Computed values

BiP₂O₆F (P2₁/m, no. 11) / r²SCAN+rVV10 / calculated band-gap energy 4.74 eV
CoPdO₂ delafossite / hybrid DFT (HSE06) / calculated band-gap energy 0.00 eV; vs experiment: band gap = 0 eV (a metal, no gap)
LaCeSiCl₂ (P3m1, no. 156) / hybrid DFT (HSE06) / calculated band-gap energy 0.65 eV
Mg₃AsN (R3̄c, no. 167) / hybrid DFT (HSE06) / calculated band-gap energy 2.28 eV
C6H12N2O6P2Zn2 (P21/c) / hybrid DFT (HSE06) / calculated band-gap energy 7.06 eV
Pu₂ClF₄ (R3̄m, no. 166) / DFT (r2SCAN) / calculated band-gap energy 0.00 eV
BₓV₁₋ₓN (x = 0.967) (P6₃/mmc, no. 194), random substitutional alloy / hybrid DFT (HSE06) (remark: The cell didn't keep the structure that is given, since its atoms moved up to 1.1 Å from their sites, so its values are those of a distorted form) / calculated band-gap energy 3.28 eV
ordered Hf₀.₅Ti₀.₅O₂ (Pca2₁, no. 29) / hybrid DFT (HSE06) / calculated band-gap energy 4.22 eV; vs experiment: Hf0.5Ti0.5O2 (orthorhombic, Pbcn): optical gap = 3.42 eV (film, annealed, indirect allowed transition, XPS Hf:Ti 0.38:0.62, optical absorption)
Na₂WF₆ (P4₂/mnm, no. 136) / hybrid DFT (HSE06) / calculated band-gap energy 2.11 eV
Hf₂TiS₆ (P3̄m1, no. 164), under biaxial strain of +1% in the (0001) plane / DD-RSH-CAM / calculated band-gap energy 1.61 eV
otavite (CdCO₃) (R3̄c, no. 167) / r²SCAN0 / calculated band-gap energy 5.97 eV
K₂SrMg₂S₄ (C2/m, no. 12) / SCAN0 / calculated band-gap energy 4.47 eV